DFT results

formula; symmetry; case; functional; remark; result; expt.
YbCrMnP2; I-4m2; -; r2SCAN meta-GGA; -; "occupation n_5d per Yb atom 1.9; occupation n_4f per Yb atom 13.7; band center ε_4f − EF of occupied Yb states -0.50 eV; occupation n_3d per Cr atom 5.1; band center ε_3d − EF of occupied Cr states -2.45 eV; occupation n_3d per Mn atom 5.7"; -
ZnBiAsSe; R3m; -; PET-OMat-S (machine-learned potential); -; wavenumber of the lowest-lying optical phonon at the Brillouin zone centre (negative if imaginary) 29.70 1/cm; -
Hg1 Mg4 O5; P63/mmc; -; r2SCAN+rVV10; -; enthalpy of formation -2.4 eV per atom; -
inverse spinel MgGa2O4; Imma; Si(Ga) center, 4e site at (0, 0.25, 0.63), most favorable growth conditions for the defect; r2SCAN with HSE06 band edges; -; "E_form at the VBM (q = +1) -2.95 eV; E_form at the VBM (q = 0) 1.56 eV"; -
Al3 Ga1 La4; Pmm2; -; r2SCAN meta-GGA; -; enthalpy of formation -0.5 eV per atom; -
Au1 Sr1; Cmcm; -; r2SCAN meta-GGA; -; "absorption cross section per particle volume (C_abs/V) for a small sphere immersed in water, 400 to 700 nm 35 μm²/μm³; absorption cross section per particle volume (C_abs/V) for a small sphere immersed in water, 700 to 1350 nm 8.5 μm²/μm³"; -
CuAu-ordered InAlAs2; P-4m2; at 300 K; r2SCAN+rVV10; -; "cubic anharmonicity of the forces at classical thermal amplitudes as a percentage of the harmonic term 17; four-phonon share of heat-carrying phonon scattering in per cent 14; wave-like tunneling share of κL in percent 0.00"; -
TbNb6Sn6; P6/mmm; -; r2SCAN meta-GGA; -; "average QTAIM atomic volume of Tb 18.2 Å³; average QTAIM atomic volume of Nb 17.5 Å³; average QTAIM atomic volume of Sn 25.8 Å³"; -
C3H12BN; R3m; -; CAM-B3LYP; -; calculated lowest direct bandgap 11.32 eV; -
ZrMnZn3Hg; R3m; +0.8% uniaxial strain along [0001]; MVS; -; "D(E) averaged from about 0.2 eV below to about 0.2 eV above EF 0.550 states/eV per atom; electron spin polarization in an energy window around EF -19.59 %; largest single-site spin moment (m_max) 3.733 μ_B"; -
Cu1 Ir2 Te4; Fd-3m; -; r2SCAN meta-GGA; -; N(EF) including spin-orbit coupling 0.34 per eV per atom; -
Al4 Pt13 Y6 (211) surface; Im-3m; Pt-terminated, with Y, a half layer of Al and Y2Pt2 beneath; r2SCAN meta-GGA; -; isotropic part of the surface stress tensor (positive for tension) 1.2 N/m; -
Ga1 Mn1 Pt1; P-6m2; -; r2SCAN meta-GGA; -; average volume per atom 15 A^3/atom; Ga1 Mn1 Pt1 (P63/mmc): volume = 15.08 Å³/atom (diffraction)
Ag3 Cu8 Y1; R3m; -; r2SCAN meta-GGA; -; "average QTAIM atomic volume of Y 14.1 Å³; average QTAIM atomic volume of Cu 13.0 Å³; average QTAIM atomic volume of Ag 17.6 Å³"; -
Nb1 Ti1; Cmmm; -; r2SCAN meta-GGA; -; "mass per unit volume 6.59 g cm⁻³; energy relative to competing phases 47 meV/atom; cohesive energy (E_coh) 5.51 eV per atom; density of states at the Fermi level 1.23 per eV per atom"; -
stannite CuZn2GaSe4; I-42m; Cu on Zn's site, in the growth that favours it most; r2SCAN with HSE06 band edges; further charges may be stable; formation energy ΔEf with the Fermi level at the center of the bandgap -0.01 eV; -
Ge1 Ir1 P1; Pmn21; holes; r2SCAN + spin-orbit coupling; The undoped crystal's own electrons and holes change the coefficient by 10 μV/K or more up to 10¹⁸ per cm³ at 300 K, up to 10¹⁹ at 600 K and up to 10²⁰ at 900 K, and the second set's often at heavier doping and lower temperature too. Those values hang on the gap, and on giving electrons and holes the same relaxation time. r2SCAN usually makes a gap too narrow. HSE06 gives these bands a gap of 0.45 eV; peak thermoelectric power factor per relaxation time at 300 K for a thermopower magnitude of 100 μV/K or more 18 ×10¹⁰ W/(m K² s); -
Se1 Te2; P63mc; uniaxial [1-100] strain of +2%; DFT-LDA; -; wavenumber of the lowest-lying optical phonon at the Brillouin zone centre (negative if imaginary) 28.00 1/cm; -
Cr1 O6 W1 Zn2; P21/c; -; r2SCAN+U; -; "absolute local spin moment on Cr including SOC 2.49 μ_B; absolute local spin moment on W including SOC 0.46 μ_B; spin contribution to the total magnetic moment with SOC 3.97 μB per formula unit"; -
Al2 Fe1 Mg1 Rh4; P4/mmm; -; r2SCAN meta-GGA; -; average volume per atom 14 A^3/atom; -
Mg2 Mo1 Nb1 O6; R3; -; r2SCAN+U; -; "r.m.s. amplitude of thermal vibration of Mg along the c-axis at T = 298 K 0.079 Å; u_rms of Mg perpendicular to c at 298 K 0.073 Å; r.m.s. amplitude of thermal vibration of Nb along the c-axis at T = 298 K 0.056 Å; u_rms of Nb perpendicular to c at 298 K 0.056 Å; r.m.s. amplitude of thermal vibration of Mo along the c-axis at T = 298 K 0.055 Å; u_rms of Mo perpendicular to c at 298 K 0.053 Å"; -
P2 Pt1 Rb3; C2/c; -; r2SCAN+rVV10; -; "N(EF) including spin-orbit coupling 0.13 per eV per atom; E_coh (SOC) 3.03 eV per atom"; -
La3CoWO6S3; P63/m; F on O's site, in the growth that favours it most; r2SCAN with HSE06 band edges; further charges may be stable; E_form at the VBM (q = +1) -0.61 eV; -
FeBe3; Pm-3m; -; r2SCAN meta-GGA; -; average volume per atom 9 A^3/atom; -